Formula	Symmetry	Theory	Result	measured
TaW5Mo2	#55	r2SCAN meta-GGA	energy above hull 6 meV/atom; cohesive energy 7.45 eV/atom; states at Fermi level 0.39 per eV per atom; unenhanced Sommerfeld coefficient 7.36 mJ/(mol K²); density 16.71 g/cm³; formation energy with spin-orbit coupling -0.065 eV/atom	-
Cs3Tl2Te4	#15	r²SCAN+rVV10	energy above hull 62 meV/atom; cohesive energy 2.68 eV/atom; states at Fermi level 0.32 per eV per atom; unenhanced Sommerfeld coefficient 6.84 mJ/(mol K²); density 5.13 g/cm³; formation energy with spin-orbit coupling -0.787 eV/atom	-
Sr3Al2Sn2	Immm	r2SCAN meta-GGA	energy above hull 0.0 meV/atom; cohesive energy 3.34 eV/atom; states at Fermi level 0.28 per eV per atom; unenhanced Sommerfeld coefficient 4.62 mJ/(mol K²); density 4.12 g/cm³; formation energy with spin-orbit coupling -0.618 eV/atom	-
Ni8In	#139	r2SCAN meta-GGA	energy above hull 69 meV/atom; cohesive energy 4.38 eV/atom; states at Fermi level 1.11 per eV per atom; unenhanced Sommerfeld coefficient 23.49 mJ/(mol K²); density 9.40 g/cm³	-
Cu5NiS4	Pmmn	r2SCAN meta-GGA	energy above hull 64 meV/atom; cohesive energy 3.83 eV/atom; states at Fermi level 0.40 per eV per atom; unenhanced Sommerfeld coefficient 9.4 mJ/(mol K²); density 5.38 g/cm³	-
ordered Ag2Te0.5S0.5	#74	r2SCAN meta-GGA	energy above hull 53 meV/atom; cohesive energy 2.85 eV/atom; states at Fermi level 0.012 per eV per atom; unenhanced Sommerfeld coefficient 0.09 mJ/(mol K²); density 7.37 g/cm³; formation energy with spin-orbit coupling -0.056 eV/atom	Ag2Te0.5S0.5 (cervelleite, P21/c): density 8.53 g/cm³ (X-ray density)
Ba3Ir	#193	r²SCAN+rVV10	energy above hull 48 meV/atom; cohesive energy 3.72 eV/atom; states at Fermi level 0.69 per eV per atom; unenhanced Sommerfeld coefficient 6.52 mJ/(mol K²); density 5.13 g/cm³; formation energy with spin-orbit coupling -0.114 eV/atom	-
Ca2LaMn2O7	#63	r2SCAN meta-GGA	energy above hull 2 meV/atom; cohesive energy 5.78 eV/atom; states at Fermi level 0.05 per eV per atom; unenhanced Sommerfeld coefficient 1.6 mJ/(mol K²); density 5.18 g/cm³	-
Sr5Pd2In	I4/mcm	r2SCAN meta-GGA	energy above hull 0.0 meV/atom; cohesive energy 2.97 eV/atom; states at Fermi level 0.32 per eV per atom; unenhanced Sommerfeld coefficient 6.00 mJ/(mol K²); density 4.70 g/cm³	-
perovskite-type LaRh3B	-	r2SCAN meta-GGA	energy above hull 0.0 meV/atom; cohesive energy 6.02 eV/atom; states at Fermi level 0.57 per eV per atom; unenhanced Sommerfeld coefficient 6.75 mJ/(mol K²); density 9.86 g/cm³	Sommerfeld coefficient 15 mJ/(mol K²) (at low temperatures, from the heat capacity, on a polycrystal)
ordered In0.125Ga0.75Al0.125	#123	r2SCAN meta-GGA	energy above hull 137 meV/atom; cohesive energy 2.74 eV/atom; states at Fermi level 0.36 per eV per atom; unenhanced Sommerfeld coefficient 0.85 mJ/(mol K²); density 6.21 g/cm³	-
Sc3In2Ga	P4/mmm	r2SCAN meta-GGA	energy above hull 19 meV/atom; cohesive energy 3.87 eV/atom; states at Fermi level 0.56 per eV per atom; unenhanced Sommerfeld coefficient 7.92 mJ/(mol K²); density 5.71 g/cm³	-
La4Ni3Ge8	#25	r2SCAN meta-GGA	energy above hull 17 meV/atom; cohesive energy 4.83 eV/atom; states at Fermi level 0.41 per eV per atom; unenhanced Sommerfeld coefficient 14.5 mJ/(mol K²); density 7.09 g/cm³	-
Sc4Bi3As	#65	r²SCAN+rVV10	energy above hull 41 meV/atom; cohesive energy 4.45 eV/atom; states at Fermi level 0.17 per eV per atom; unenhanced Sommerfeld coefficient 3.12 mJ/(mol K²); density 7.30 g/cm³; formation energy with spin-orbit coupling -0.998 eV/atom	-
CuAlSi	#216	r2SCAN meta-GGA	energy above hull 64 meV/atom; cohesive energy 4.15 eV/atom; states at Fermi level 0.21 per eV per atom; unenhanced Sommerfeld coefficient 1.50 mJ/(mol K²); density 4.44 g/cm³	-
Ca2CuAu3Ge4	#115	r2SCAN meta-GGA	energy above hull 58 meV/atom; cohesive energy 3.81 eV/atom; states at Fermi level 0.33 per eV per atom; unenhanced Sommerfeld coefficient 7.9 mJ/(mol K²); density 8.61 g/cm³; formation energy with spin-orbit coupling -0.447 eV/atom	-
Nd11Ni4In9	Cmmm	r2SCAN meta-GGA	energy above hull 0.0 meV/atom; states at Fermi level 0.57 per eV per atom; unenhanced Sommerfeld coefficient 32.2 mJ/(mol K²); density 7.68 g/cm³	-
La2Au2Zn	P4/mbm	r2SCAN meta-GGA	energy above hull 84 meV/atom; cohesive energy 3.95 eV/atom; states at Fermi level 0.81 per eV per atom; unenhanced Sommerfeld coefficient 9.55 mJ/(mol K²); density 9.47 g/cm³; formation energy with spin-orbit coupling -0.732 eV/atom	-
WMo2Al	#40	r2SCAN meta-GGA	energy above hull 8 meV/atom; cohesive energy 5.90 eV/atom; states at Fermi level 0.44 per eV per atom; unenhanced Sommerfeld coefficient 4.16 mJ/(mol K²); density 11 g/cm³; formation energy with spin-orbit coupling -0.190 eV/atom	-
Sc3Pd2Al9	#71	r2SCAN meta-GGA	energy above hull 58 meV/atom; cohesive energy 4.35 eV/atom; states at Fermi level 0.41 per eV per atom; unenhanced Sommerfeld coefficient 13.6 mJ/(mol K²); density 4.08 g/cm³	-
TlRhNpSe3	#63	r²SCAN+rVV10	energy above hull 125 meV/atom; cohesive energy 4.46 eV/atom; states at Fermi level 0.49 per eV per atom; unenhanced Sommerfeld coefficient 6.96 mJ/(mol K²); density 8.66 g/cm³; formation energy with spin-orbit coupling -0.901 eV/atom	-
G-phase Zr6Co7Al16	-	r2SCAN meta-GGA	energy above hull 4 meV/atom; cohesive energy 4.87 eV/atom; states at Fermi level 0.46 per eV per atom; unenhanced Sommerfeld coefficient 31.3 mJ/(mol K²); density 5.34 g/cm³	-
ordered Ir2ZnSn0.5Ge0.5	#123	r2SCAN meta-GGA	energy above hull 82 meV/atom; cohesive energy 5.02 eV/atom; states at Fermi level 0.31 per eV per atom; unenhanced Sommerfeld coefficient 2.96 mJ/(mol K²); density 15.6 g/cm³; formation energy with spin-orbit coupling -0.168 eV/atom	-
CsAmTe4	P4/nbm	r²SCAN+rVV10	energy above hull 9 meV/atom; cohesive energy 3.25 eV/atom; states at Fermi level 0.48 per eV per atom; unenhanced Sommerfeld coefficient 6.78 mJ/(mol K²); density 6.49 g/cm³; formation energy with spin-orbit coupling -1.012 eV/atom	-
RhPdGaAl	P4mm	r2SCAN meta-GGA	energy above hull 95 meV/atom; cohesive energy 4.81 eV/atom; states at Fermi level 0.32 per eV per atom; unenhanced Sommerfeld coefficient 3.04 mJ/(mol K²); density 9.15 g/cm³	-
Sr2NiAg	#38	r2SCAN meta-GGA	energy above hull 110 meV/atom; cohesive energy 2.83 eV/atom; states at Fermi level 0.52 per eV per atom; unenhanced Sommerfeld coefficient 4.88 mJ/(mol K²); density 4.97 g/cm³	-
LiUS2	#166	r2SCAN meta-GGA	energy above hull 41 meV/atom; cohesive energy 4.98 eV/atom; states at Fermi level 0.09 per eV per atom; unenhanced Sommerfeld coefficient 0.84 mJ/(mol K²); density 6.10 g/cm³; formation energy with spin-orbit coupling -1.726 eV/atom	-
Sc4Ni3Au	R-3m	r2SCAN meta-GGA	energy above hull 25 meV/atom; cohesive energy 4.73 eV/atom; states at Fermi level 0.64 per eV per atom; unenhanced Sommerfeld coefficient 12.08 mJ/(mol K²); density 6.91 g/cm³; formation energy with spin-orbit coupling -0.554 eV/atom	-
Ag3NiCl6	R-3	r²SCAN+U	energy above hull 57 meV/atom; states at Fermi level 0.38 per eV per atom; unenhanced Sommerfeld coefficient 9.0 mJ/(mol K²); density 4.44 g/cm³	-
RbYbInTe3	#63	r²SCAN+rVV10	energy above hull 40 meV/atom; cohesive energy 3.38 eV/atom; states at Fermi level 0.54 per eV per atom; unenhanced Sommerfeld coefficient 7.68 mJ/(mol K²); density 5.75 g/cm³; formation energy with spin-orbit coupling -1.160 eV/atom	-
CuAuSi	#216	r2SCAN meta-GGA	energy above hull 73 meV/atom; cohesive energy 3.96 eV/atom; states at Fermi level 0.35 per eV per atom; unenhanced Sommerfeld coefficient 2.49 mJ/(mol K²); density 10.11 g/cm³; formation energy with spin-orbit coupling 0.010 eV/atom	-
CaNiPt3B	#65	r2SCAN meta-GGA	energy above hull 64 meV/atom; cohesive energy 5.63 eV/atom; states at Fermi level 0.47 per eV per atom; unenhanced Sommerfeld coefficient 6.60 mJ/(mol K²); density 12.51 g/cm³; formation energy with spin-orbit coupling -0.617 eV/atom	-